RuSi (B20, P213, Z = 4) by measurement -> cell volume V 104.3 Å³
MnRh (Pm-3m, 2 atoms per cell, diffraction) by measurement -> cell volume V 28.21 Å³
MnNi (P4/mmm, 2 atoms per cell, diffraction) by measurement -> cell volume V 23.77 Å³
Os (hcp, P63/mmc, 2 atoms per cell, 298 K) by measurement -> cell volume V 27.99 Å³
Nb3Ge (Cr3Si type, Pm-3n, Z = 2, Ge-rich limit of homogeneity range) by measurement -> cell volume V 137.9 Å³
LaI2 (MoSi2 type, I4/mmm, 6 atoms per cell) by measurement -> cell volume V 214.9 Å³
C7H10O5 (P1, 22 atoms per cell, 100 K, diffraction) by measurement -> cell volume V 191.6 Å³
CeO2 (fluorite, Fm-3m, Z = 4, 90 K, synchrotron powder XRD) by measurement -> cell volume V 157.9 Å³
LaNiO3 (rhombohedral perovskite, R-3c, hexagonal axes, 30 atoms per cell) by measurement -> cell volume V 339.1 Å³
NaBiO2 (C2/c, Z = 4, diffraction) by measurement -> cell volume V 249.6 Å³
PbSe (rocksalt, Fm-3m, Z = 4) by measurement -> cell volume V 229.6 Å³
H7C6N3 (P21/c, Z = 4, 293 K, diffraction) by measurement -> cell volume V 675.9 Å³
C11H9N3 (P-1, Z = 2, 150 K, diffraction) by measurement -> cell volume V 462.9 Å³
Sr2NCl (R-3m, hexagonal axes, Z = 3, diffraction) by measurement -> cell volume V 273.7 Å³
YNi2 (Fd-3m, 24 atoms per cell, diffraction) by measurement -> cell volume V 370.3 Å³
CsFe2S3 (Cmcm, 24 atoms per cell, diffraction) by measurement -> cell volume V 604.4 Å³